First-principles data

With DFT-PBEsol, we obtain for Ag (Fm-3m) a highest zone-center phonon frequency of the computed cell of 176.5 1/cm and a mean density of states in a window of roughly ±0.4 eV centred on EF of 0.278 states/eV per atom.

With r2SCAN, of the electrons alone, at long wavelengths, we obtain for magnesium tungstate (I4₁/a) an optical refractive index of 1.998 and a n_max − n_min of 0.009. As measured, MgWO4 (P2/c) has a refractive index of 2.016 (at 1064 nm, middle principal value, prisms).

With DFT-r2SCAN, we obtain for ScTaB₄ (Pmmm) a net magnetic moment μ of 0.0 Bohr magnetons per atom.

Calculations on LaBe₂Al (Cmmm) with a learned potential, harmonic, on a structure that the potential relaxed and DFT didn't yield a minimum optical mode frequency at Γ from a machine-learning force field (MLFF, imaginary modes negative) of 86 1/cm, a maximum phonon frequency at Γ from a machine-learned interatomic potential (no NAC) of 721 1/cm, a MLIP-predicted frequency of the softest cell-doubling mode (negative for an unstable mode) of -44 1/cm, a wavenumber of the largest imaginary mode from a machine-learned force field (written as negative, 0 if absent) of -44 1/cm and a MLIP maximum phonon frequency of 727 1/cm.

Calculations on In3GaP3As (Amm2) with vdW-DF-cx (remark: doubtful: it includes the strain energy of another functional's geometry) yield a heat of formation of -0.2 eV per atom.

Calculations on LuW₄B₄ (Immm) with DFT-r2SCAN yield a calculated density of 15.14 g/cc, an energy above the lowest-energy combination of other phases of 8 meV/atom, a cohesive energy of 7.21 eV per atom and a Fermi-level density of states of 0.24 per eV per atom.

With r2SCAN+rVV10, we obtain for GaF3 (R-3c) (remark: without LO-TO splitting) a highest Γ-point phonon frequency of 661 1/cm.

Calculations on CrCoB₈ (P2/m) with DFT-r2SCAN yield a calculated density of 4.51 g/cc, an energy above the lowest-energy combination of other phases of 34 meV/atom, a cohesive energy of 5.93 eV per atom and a Fermi-level density of states of 0.14 per eV per atom.

Calculations on monoclinic yttrium oxide with DFT-r2SCAN yield a mean atomic volume of 14 A^3/atom. As measured, Y2O3 (Ia-3) has a volume of 14.81 Å³/atom (diffraction).

With DFT-r2SCAN, we obtain for Tl₃Cu₂Se₃ (P4mm) a calculated density of 8.24 g/cc, an energy above the lowest-energy combination of other phases of 45 meV/atom, a cohesive energy of 3.03 eV per atom and a Fermi-level density of states of 0.31 per eV per atom.

With r2SCAN+U, we obtain for Ba₂U₂ZrO₁₀ (I4/mmm) (without spin polarization) a mean atomic volume of 15 A^3/atom.

With DFT-PBEsol, we obtain for SnSiO₄ (I4₁md) a directionally averaged hole effective mass (harmonic mean) of 1.372 m₀, a polycrystalline shear modulus in the Voigt-Reuss-Hill approximation of 94.97 GPa, a VRH Young's modulus of 248.5 GPa, a highest zone-center phonon frequency of the computed cell of 854.9 1/cm, a VRH Poisson's ratio of 0.308 and a longitudinal wave velocity of the polycrystalline aggregate of 7.677 km s⁻¹.